Simulation summary

Compound, Symmetry, Case, Method, Result, experimental value
B2O3, I213, -, HSE, computed min. direct gap 8.53 eV; ρ 0.53 g/cm3, "B2O3 (amorphous): density = 1.84 g/cm³ (commercial glass, from specific gravity)"
B1 NaCl, -, at 4 GPa, GGA-PBEsol, volume 19.5 Å^3/atom, "NaCl (Fm-3m) at ambient pressure: volume = 21.99 Å³/atom (293 K, diffraction)"
Ta₅Te₄S₄, F4̄3m, -, GGA-PBE, magnetization M 0.23 μB per atom, -
Ca2TeSe, P4/mmm, -, GGA-PBEsol, G_Hill 29.25 GPa; aggregate Young's modulus Y (VRH) 72.22 GPa; frequency of the highest optical mode at Γ in the computed cell 214.4 1/cm; excess enthalpy over a mechanical mixture of Fm3̄m CaSe and Fm3̄m CaTe 45.38 meV atom⁻¹; Poisson's ratio νH in the Hill approximation 0.234; aggregate compressional wave velocity VP 4.481 km s⁻¹, -
BaMg₂As₂, P3̄m1, on the lattice of BaMg2Sb2, GGA-PBE, electron band mass 0.09 m_0, -
Mg₄CuTl₅, P4/m, -, GGA-PBEsol, enthalpy of formation -0.01 eV/atom, -
Tl2Mg2Pt3Se6, R-3m, -, r2SCAN+rVV10, volume 23.1 Å^3/atom, -
Ba₂SrCdFe₂O₆, C2/m, -, GGA-PBE, D(E) averaged from about 0.4 eV below to about 0.4 eV above EF 0.326 states/eV per atom; near-EF spin polarization -48.80 %; maximum local spin moment 3.030 Bohr magnetons; excess enthalpy over a mechanical mixture of C2/m Sr₃CdFe₂O₆ and C2/m Ba₃CdFe₂O₆ 5.521 meV atom⁻¹, -